formula, symmetry, measured, theory, result
ZnTi3N2 (zinc titanium nitride), No. 194, -, r2SCAN, distance to the convex hull 43 meV per atom; cohesive energy (E_coh) 5.59 eV/atom; electronic density of states at the Fermi level N(EF) 0.38 per eV per atom; Sommerfeld constant without mass enhancement 5.40 mJ/(mol K²); D_calc 5.53 g cm⁻³
AsBaFZn, No. 129, "bulk modulus = 56 GPa (powder, synchrotron XRD in a diamond anvil cell to 17.5 GPa)", r2SCAN, equilibrium volume at 300 K 21.78 Å^3/atom; theoretical density at a temperature of 300 K 5.65 g cm⁻³; bulk modulus K0 in the static approximation 55 GPa; bulk modulus (0 K) 54 GPa; bulk modulus (300 K) 52 GPa; heat capacity at constant pressure (T = 300 K) 96.8 J/(mol K)
Ba2MnTe3 (barium manganese telluride), No. 62, -, r2SCAN+rVV10, heat capacity Cv at 50 K 85.2 J/(mol K); heat capacity Cv at 100 K 125.4 J/(mol K); heat capacity Cv at 200 K 142.8 J/(mol K); heat capacity Cv at 298 K 146.4 J/(mol K); heat capacity Cv at 600 K 148.8 J/(mol K); heat capacity Cv at 1000 K 149.4 J/(mol K)
YReCo4, F-43m, -, PBEsol+DMFT, γel 40.542 mJ/(mol K²)